Simulation summary

r²SCAN+U+rVV10 run on Mn₂TlRb₃Br₈ [P3̄m1, #164] finished: magnetic moment = 0.00 μ_B/atom
DFT-r2SCAN run on BaMn2Sb2 [I4/mmm] (remark: in its own antiferromagnetic order) finished: magnetic moment = 0.00 μ_B/atom
r²SCAN+U run on Ga₂Fe₂Bi₂O₉ [Pbam, #55] finished: magnetic moment = 0.00 μ_B/atom
r²SCAN+rVV10 run on BaCaFeSe3 [Cmcm] finished: magnetic moment = 0.00 μ_B/atom
DFT-PBEsol run on Ni₃V₂ [Cmcm, #63], (0 0 1) face, film thickness 6.1 Å finished: magnetic moment = 0.21 μ_B/atom
DFT-r2SCAN run on MgCrRhS4 [Imma] finished: magnetic moment = 0.00 μ_B/atom
DFT-r2SCAN run on silver sulfate [Fd3̄m, #227] finished: magnetic moment = 0.00 μ_B/atom
WC run on NpTe2 [P4/nmm] finished: magnetic moment = 1.32 μ_B/atom
r²SCANh run on Mg₆Nb₅O₂₁P [Pc, #7] finished: magnetic moment = 0.00 μ_B/atom
MS0 run on Cu₅Co₂ [Immm, #71] finished: magnetic moment = 0.52 μ_B/atom
DFT-r2SCAN run on VCrP [Ima2] finished: magnetic moment = 0.02 μ_B/atom
PBEsol+SOC run on Al₄Co₂Sc₃ [P6̄, #174], collinear AFM, moments changing sign from one (0001) plane to the next finished: magnetic moment = 0.06 μ_B/atom
DFT-r2SCAN run on UCuLi₂S₄ [P2/m, #10] finished: magnetic moment = 0.12 μ_B/atom
r²SCAN+U+rVV10 run on Mn₂Ag₃Br₈ [C2/m, #12] finished: magnetic moment = 0.69 μ_B/atom
DFT-HSE06 run on Heusler AlCo₂Ta, uniaxial strain ε = -2.25% along [110] finished: magnetic moment = 0.50 μ_B/atom [observed: unstrained AlCo2Ta (Fm-3m): saturation moment per atom 0.375 μB]
DFT-r2SCAN run on Cr2MnIr9 [P-1] finished: magnetic moment = 0.00 μ_B/atom
r²SCAN+rVV10 run on lithium aluminum selenide [I4̄2d, #122] finished: magnetic moment = 0.00 μ_B/atom
DFT-r2SCAN run on Ga₂SiN₃ [Cm, #8] finished: magnetic moment = 0.00 μ_B/atom
r²SCAN+rVV10 run on Si₂Se [Cmcm, #63] finished: magnetic moment = 0.00 μ_B/atom
DFT-r2SCAN run on Ir₃Mo [P6₃/mmc, #194] finished: magnetic moment = 0.00 μ_B/atom
DFT-r2SCAN run on ZnCo₂Hf₂ [Immm, #71] finished: magnetic moment = 0.00 μ_B/atom
DFT-r2SCAN run on SnPtTb₂ [P2₁/m, #11] (remark: 4f moments left out) finished: magnetic moment = 0.00 μ_B/atom
DFT-r2SCAN run on NiBiTeO₆ [P3̄1c, #163] finished: magnetic moment = 0.00 μ_B/atom
DFT-r2SCAN run on GdCo9Si4 [I4/mcm] finished: magnetic moment = 1.22 μ_B/atom [observed: saturation moment per atom 0.3581 μB (polycrystal, 3 K, SQUID magnetometry)]
DFT-r2SCAN run on PtCa₃As₂ [Pnma, #62] finished: magnetic moment = 0.00 μ_B/atom
PBE+D3 run on BaFe12O19 [P63/mmc] (remark: D3 may have made this false) finished: magnetic moment = 0.62 μ_B/atom [observed: saturation moment per atom 0.625 μB (M-type hexagonal ferrite (magnetoplumbite), 0 K)]
DFT-PBEsol run on ZrCr₄Se₈ [P3̄m1, #164], (0001) in-plane biaxial strain of +1.5% finished: magnetic moment = 0.83 μ_B/atom
HSE06+D3 run on ordered Hg₀.₂Cd₀.₈Te [R3m, #160] finished: magnetic moment = 0.00 μ_B/atom
DFT-r2SCAN run on InScS₃ [I4₁md, #109] finished: magnetic moment = 0.00 μ_B/atom
DFT-r2SCAN run on Be2IrZnO6 [R-3] finished: magnetic moment = 0.30 μ_B/atom
DFT (LDA) run on chromium monocarbide [Fm3̄m, #225], (001) in-plane biaxial strain of -2% (remark: doubtful) finished: magnetic moment = 0.00 μ_B/atom
DFT-PBEsol run on TlSmTe₂ [R3̄m, #166], (112̄0) face, film thickness 4.5 Å finished: magnetic moment = 1.29 μ_B/atom